Simulation summary

According to r²SCAN, Rb₂Ag₄S₃ [C2/m] has a formation energy of -0.60 eV/atom.
According to r²SCAN+D3(BJ), NbS2 [C2/m] (remark: doubtful: the cell's symmetry or starting geometry may have kept it from a lower structure) has a formation energy of -1.24 eV/atom. Measurements on NbS2 (phase not stated) find a formation enthalpy of -356 kJ/mol (298.15 K).
According to r²SCAN+U, Sr₂Pb₂CuFeO₆ [Pmc2₁] has a formation energy of -1.94 eV/atom.
According to r²SCAN+rVV10, Sn₂(OH)₂Cl₆·5H₂O [C2/c] has a formation energy of -1.19 eV/atom.
According to HSE06, AgCu₂Al₄ [R3̄m] has a formation energy of -0.04 eV/atom.
According to HSE06, GeSc2Te4 [I-4m2] (remark: doubtful: it includes the strain energy of another functional's geometry) has a formation energy of -0.96 eV/atom.
According to r²SCAN+rVV10, a random alloy of Mn₀.₂₅Mg₀.₇₅Se [P6₃mc] has a formation energy of -1.31 eV/atom.
According to r²SCAN+U, BaMn₂AmO₅ [P4/mmm] has a formation energy of -2.68 eV/atom.
According to r²SCAN+rVV10, Ba₂AuAs₃ [Fmmm] has a formation energy of -0.96 eV/atom.
According to r²SCAN, FePd₂Cu [P4/mmm] has a formation energy of -0.14 eV/atom.
According to r²SCAN, NdAu₂Al₂ [P4/nmm] has a formation energy of -0.82 eV/atom.
At the vdW-DF3-opt2 level, Sb₂SiTe₄ [R3̄m] shows a formation energy of -0.03 eV/atom.
According to r²SCAN, AuScO2 [R-3m] has a formation energy of -2.43 eV/atom.
According to PBE, NbRh₃ [Pm3̄m] has a formation energy of -0.53 eV/atom.
At the SCAN+rVV10 level, CaSi2O5 [P-1] (remark: doubtful: it includes the strain energy of another functional's geometry) shows a formation energy of -3.24 eV/atom. As measured, CaSi2O5 (P-1) has a formation enthalpy of -2483 kJ/mol (by high-temperature oxide melt calorimetry).
According to HSE06, MgPbSn₂Te₄ [P2/m] (remark: doubtful: it includes the strain energy of another functional's geometry) has a formation energy of -0.46 eV/atom.
According to r²SCAN, NaCu₂SnF₈ [Cmmm] has a formation energy of -2.27 eV/atom.
At the r²SCAN level, 6H-perovskite Ba₃CaSb₂O₉ shows a formation energy of -2.59 eV/atom.
At the rev-vdW-DF2 level, K₂ZnSn₂Se₆ [P4/ncc] shows a formation energy of -0.72 eV/atom.
At the r²SCAN+rVV10 level, Be₄AlSbTe₄ [R3m] shows a formation energy of -0.38 eV/atom.
At the HSE06 level, Sr₂CaRuS₆ [I4/m] shows a formation energy of -1.34 eV/atom.
At the r²SCAN level, ordered Cd₀.₂Zn₀.₈S₀.₈Se₀.₂ [I4̄m2] shows a formation energy of -0.92 eV/atom.
According to r²SCAN, MgZn₁₂Ga₆ [R3̄] has a formation energy of 0.06 eV/atom.
According to OFR2, PbGe5 [Imm2] has a formation energy of 0.11 eV/atom.
According to r²SCAN+D3(BJ), a sheet of UNI [P4/nmm] (1 layer) has a formation energy of -1.70 eV/atom.
At the HSE06 level, PdNiSn₄ [R3̄m] shows a formation energy of -0.31 eV/atom.
According to r²SCAN, Co₃Ni₃Pt [P6₃/m] has a formation energy of -0.03 eV/atom.
According to r²SCAN+rVV10, C₁₆H₁₅BrN₂O [P1̄] has a formation energy of -0.09 eV/atom.
According to r²SCAN, NbInSb [Fddd] has a formation energy of -0.17 eV/atom.
At the r²SCAN level, orthorhombic Zr₃N₄ shows a formation energy of -1.74 eV/atom.
At the r²SCAN level, Pd5GeSi [P4/mmm] shows a formation energy of -0.52 eV/atom.
According to PBEsol, Zn₆SeTe₅ [P3m1] has a formation energy of -0.43 eV/atom.